Simulation summary

| Crystal | Symmetry | System | Functional | Result | measured |
|---|---|---|---|---|---|
| Nb2MoO8 | Cmm2 | at 2.5 GPa | MS-PBEl | computed E$_{g}$ (direct) 1.959 eV | - |
| orthorhombic AgCd$_{2}$GaSe$_{4}$ | Pmn2$_{1}$ | on the lattice of AgCd2GaS4 | r2SCAN+D4 | computed E$_{g}$ (direct) 1.442 eV | unstrained AgCd2GaSe4 (Pmn21): band gap = 1.7 eV (293 K, optical absorption edge) |
| monoclinic ScSb$_{2}$Se$_{2}$S$_{2}$Br | C2/m | -1% uniaxial strain along [010] | r2SCAN+rVV10 | computed E$_{g}$ (direct) 1.644 eV | - |
| tetragonal ZrSi$_{3}$C$_{4}$ | P-4m2 | - | DD-RSH-CAM | computed E$_{g}$ (direct) 1.764 eV | - |
| monoclinic AsNS$_{2}$F$_{6}$ | C2/m | at 1 GPa | HSE06+D3(BJ) | computed E$_{g}$ (direct) 3.346 eV | - |
| ilmenite-type lithium niobate | R-3 | - | DD-r2SCANH | computed E$_{g}$ (direct) 6.510 eV | LiNbO3 (R3c): smallest direct gap = 3.9 eV (single crystal, 298 K, direct transition) |
| rhombohedral Ga$_{2}$Al$_{5}$As$_{5}$P$_{2}$ | R3m | - | r2SCAN | computed E$_{g}$ (direct) 1.714 eV | - |
| rhombohedral Mg$_{3}$Zn$_{4}$O$_{7}$ | R3m | +2% biaxial strain in the (0001) plane | HSE06 | computed E$_{g}$ (direct) 2.948 eV | - |
| KF3 | R-3m | - | DD-r2SCANH | computed E$_{g}$ (direct) 6.958 eV | - |
| orthorhombic strontium zirconium selenide | Pnma | (010) facet, 7.9 Å film | HISS | computed E$_{g}$ (direct) 2.477 eV | - |
| monoclinic YAgSn$_{2}$S$_{4}$ | P2/m | - | HSE06 | computed E$_{g}$ (direct) 1.347 eV | - |
| hexagonal KAgF$_{2}$ | P6$_{3}$/mmc | +1.5% biaxial strain in the (11-20) plane | HSE06 | computed E$_{g}$ (direct) 4.019 eV | - |
| KAg3ZrSe4 | P-43m | +1.6% uniaxial strain along [110], other dimensions held | HSE06 | computed E$_{g}$ (direct) 2.818 eV; ΔE vs. the undeformed cell 0.858 meV per atom; uniaxial stress (tension positive) 0.557 GPa | - |
| rhombohedral InAl$_{4}$PAs$_{4}$ | R3m | +0.75% uniaxial strain along [0001] | HISS | computed E$_{g}$ (direct) 2.216 eV | - |
| orthorhombic ZnSn$_{3}$O$_{4}$ | Pmm2 | - | CAM-B3LYP | computed E$_{g}$ (direct) 4.931 eV | - |
| tetragonal MgZrN$_{2}$ | I4$_{1}$/amd | - | PBEsol | computed E$_{g}$ (direct) 0.496 eV | - |